DFT results

| compound | space group | functional | result | experimental value |
|---|---|---|---|---|
| Fe4MgSrO7 | Cc | r²SCAN+U | G-modulus 41 GPa; tensile modulus 109 GPa | - |
| Sn3Al2Ba3 | Cmcm | DFT (r2SCAN) | G-modulus 22.3 GPa; tensile modulus 54.2 GPa; lateral contraction ratio ν 0.22; volumetric mass density 5.15 g/cm^3; hydrostatic bulk modulus 31.1 GPa; universal elastic anisotropy index 0.61 | - |
| TiFe20O32 | R32 | r²SCAN+U | G-modulus 64 GPa; tensile modulus 170 GPa | - |
| Zn3Hg2Se5 | Imm2 | r²SCAN+rVV10 | G-modulus 22 GPa; tensile modulus 58 GPa | - |
| MoNb2Hf | F-43m | DFT (r2SCAN) | G-modulus 33 GPa; tensile modulus 94 GPa | - |
| SnIrBaGe | P4/nmm | DFT (r2SCAN) | G-modulus 29.3 GPa; tensile modulus 75.5 GPa; lateral contraction ratio ν 0.29; volumetric mass density 7.99 g/cm^3; hydrostatic bulk modulus 58.3 GPa; universal elastic anisotropy index 1.3 | - |
| Sc3SiN | Cmcm | DFT (r2SCAN) | G-modulus 83 GPa; tensile modulus 201 GPa | - |
| indium(III) sulfide (In2S3) | Fddd | DFT (r2SCAN) | G-modulus 30.6 GPa; tensile modulus 76.6 GPa; lateral contraction ratio ν 0.25; volumetric mass density 4.69 g/cm^3; hydrostatic bulk modulus 51.4 GPa; universal elastic anisotropy index 0.14 | In2S3 (I41/amd): bulk modulus = 63 GPa (powder, high-pressure X-ray diffraction); In2S3 (β, I41/amd): density = 4.63 g/cm³ (300 K) |